Calculated properties

BaIn2Te4 (Cccm)
functional: r2SCAN+rVV10
a-axis electron effective mass: 0.26 m_0
m_e*[001]: 0.29 m_0
effective electron mass in the b direction: 0.32 m_0

hexagonal LaBr3 (P63/m)
functional: revTPSS
average volume per atom: 31.5 A^3/atom
experiment: volume 30.98 Å³/atom (diffraction)

β-Al0.75In0.5Ga0.75O3/β-(AlxGa1−x)2O3 (x = 0.375) heterojunction, pseudomorphic on β-Ga2O3(001)
functional: a dielectric-dependent hybrid + spin-orbit coupling
remark: this method failed a lab check: barrier for holes
valence band offset E_v(first layer) − E_v(second layer): 0.171 eV

Cs2Rb2Cu2PAs (Pm)
functional: PET-OMat-S (machine-learned potential)
ΔE_f: -0.30 eV atom⁻¹

LaAg2Zn (R-3m)
functional: optB88-vdW
remark: doubtful: it includes the strain energy of another functional's geometry
ΔE_f: -0.24 eV atom⁻¹

Tl3SbCl6 (P2_1/c)
functional: r2SCAN+rVV10
energy above the hull (EAH): 27 meV/atom
E_coh: 2.93 eV atom⁻¹
ρ: 5.17 g/cm³
formation energy per atom including spin-orbit coupling: -1.102 eV atom⁻¹

CaCuZn (Pnma)
functional: r²SCAN
ε_2 at 3 eV excluding the intraband (Drude) term: 6.1
ε_2 at 5 eV excluding the intraband (Drude) term: 3.6

ScZrIr2Ga4 (Amm2)
functional: r²SCAN
Ga 4s PDOS per atom integrated over occupied states: 1.1
DOS-weighted average of E − E_F over occupied Ga 4s states: -7.11 eV
Ga 4p PDOS per atom integrated over occupied states: 2.3
DOS-weighted average of E − E_F over occupied Ga 4p states: -3.47 eV